DFT results

According to DFT (r2SCAN), Y2Pd6Sb3 in P-62m has an average interband contribution to Im(ε) in the 800–2500 nm range of 39. At the DFT (r2SCAN) level, Na3Sb3O6(AsO4)2 in P21/c shows an electron density-of-states effective mass of 0.36 mₑ, a NC (300 K) of 5.3e+18 per cm³, a splitting between the lowest and second-lowest conduction bands of 1.50 eV, a valence-band hole effective mass of 3.1 mₑ, a valence-band density-of-states effective mass of 8.6 mₑ and an effective density of states in the valence band at room temperature of 6.3e+20 per cm³. At the DFT (r2SCAN) level, Ba2AgGe2Si in Fmmm shows a 400–700 nm absorption cross section per volume of a sphere in water in the small-particle limit of 13 μm²/μm³ and a 700–1350 nm absorption cross section per volume of a sphere in water in the small-particle limit of 5.3 μm²/μm³. At the r2SCAN+rVV10 level, KAuI3 in P21/c shows a formation energy from the elements of -0.73 eV atom⁻¹. At the r2SCAN+U level, La3TiO6 in Cmc21 shows an electric field gradient Vzz at Ti of -4.89 ×10²¹ V/m², an asymmetry parameter of the electric field gradient at Ti of 0.73, a magnitude of the Ti quadrupole coupling constant of 29.2 MHz and a highest nuclear quadrupole resonance frequency of titanium of 5.90 MHz. According to DFT (r2SCAN), Ba6IrAgAu2 in R3 has a PDOS(EF) of barium 5d orbitals per eV per atom of Ba of 0.54, a PDOS(EF) of iridium 5d orbitals per eV per atom of Ir of 0.12, a PDOS(EF) of silver 4d orbitals per eV per atom of Ag of 0.012 and a PDOS(EF) of gold 5d orbitals per eV per atom of Au of 0.017. According to AM05, Ba4AsBr5 in Immm has a cell volume per atom of 40.1 Å³ per atom. At the DFT (r2SCAN) level, TaIrSi in F-43m (at 300 K) shows a median phonon MFP for thermal transport of 190 nm, a thermal-conductivity-weighted median phonon group velocity of 2.5 km s⁻¹ and a median heat-carrier lifetime of 57 ps. At the LDA (VWN) level, GaAlO3 in R3m (at 2 GPa) shows a theoretical Eg^dir of 2.634 eV. In the lab, GaAlO3 (alloy, R-3c) shows a band gap of 6.45 eV (film, XPS energy-loss onset). According to DFT (r2SCAN), ZnBeSe2 in Pmn21 has a frequency of the most intense Raman mode of 174 cm⁻¹, an integrated intensity of the strongest Raman line as a percentage of the total of 42, a Raman efficiency of the strongest peak of 220 ×10⁻⁹ per cm per sr, a spectrally integrated Raman efficiency (all bands) of 520 ×10⁻⁹ per cm per sr and an average ion-clamped dielectric constant of 5.99. At the HSE06 with spin–orbit coupling level, electrons in SrZnAs2O7 in P21/c shows a (S²σ/τ)_max at room temperature of 2.7 ×10¹⁰ W/(m K² s), a (S²σ/τ)_max at T = 600 K of 7.7 ×10¹⁰ W/(m K² s) and a (S²σ/τ)_max at T = 900 K of 14 ×10¹⁰ W/(m K² s). According to PET-OMat-S (machine-learned potential), BaPdP in P-6m2 has a lowest zone-center optical phonon frequency (negative if imaginary) of 87.91 cm⁻¹. At the DFT (r2SCAN) level, LaZrPd6 in P4/mmm shows a nearest-neighbour Pd–Pd distance of 2.80 Å, a shortest Zr–Pd distance of 2.80 Å and a shortest La–Pd distance of 2.90 Å. At the DFT (r2SCAN) level, NdCoSb2 in P4/nmm shows a per-atom electron population of the occupied Sb(5p) states of 3.5 and an occupied Sb 5p band center relative to the Fermi level of -3.20 eV. According to hybrid DFT (HSE06), a Fe(Mg) center in ordered Mg0.5Hg0.5S in P3m1 has a trap level Et − Ev (+/0) of 0.49 eV and a trap depth Ec − Et (+/0) of 1.24 eV. According to DFT (r2SCAN), SmCdGa in P-62m has an imaginary part of the interband dielectric function at 3 eV of 16 and an imaginary part of the interband dielectric function at 5 eV of 7.5. According to HSE06 with spin–orbit coupling, hole carriers in hexagonal gallium monotelluride in P63/mmc has a (S²σ/τ)_max at room temperature of 3.0 ×10¹⁰ W/(m K² s) and a (S²σ/τ)_max at T = 600 K of 8.1 ×10¹⁰ W/(m K² s). At the DFT (r2SCAN) level, Pd6In2Sb in P-62m shows a cell volume per atom of 17.1 Å³ per atom. At the MACE-MPA-0 (machine-learned potential) level, Au3Zn in P-6m2 shows a stiffness matrix element C44 of 28.48 GPa, a Poisson's ratio (Hill) of 0.416, a longitudinal sound velocity vl (polycrystalline) of 3.038 km s⁻¹, a polycrystalline transverse sound velocity of 1.151 km s⁻¹ and a θD from the mean sound velocity of 150.1 K. At the derived from the RPA on a second structure type (on r2SCAN's orbitals) level, ZrAuIn in F-43m (type: ZrBeSi) shows an absolute value of ΔE_RPA relative to the ZrBeSi structure type of 37 meV/atom. According to r2SCAN+rVV10, the (001) face of Ba2SiP2 in P21/c (Si-terminated, with Ba beneath) has an outward shift δz of outer Si atoms with respect to mid-slab of -0.40 Å. According to DFT (r2SCAN), Ti6CoPd in I4/mmm has a stiffness matrix element C33 of 174.7 GPa, a stiffness matrix element C44 of 77.28 GPa, a Poisson's ratio (Hill) of 0.312, a longitudinal sound velocity vl (polycrystalline) of 6.049 km s⁻¹, a polycrystalline transverse sound velocity of 3.160 km s⁻¹ and a θD from the mean sound velocity of 421.4 K. According to DFT (PBEsol), thenardite-type cadmium orthosilicate has a cell volume per atom of 12.4 Å³ per atom. At the DFT (r2SCAN) level, SrPdTeO6 in P312 (at 600 K) shows a percentage ratio of third-order to harmonic forces under classical thermal sampling of 19, a four-phonon share of heat-carrying phonon scattering in per cent of 10 and a percent of lattice heat conduction due to interband phonon tunneling of 6.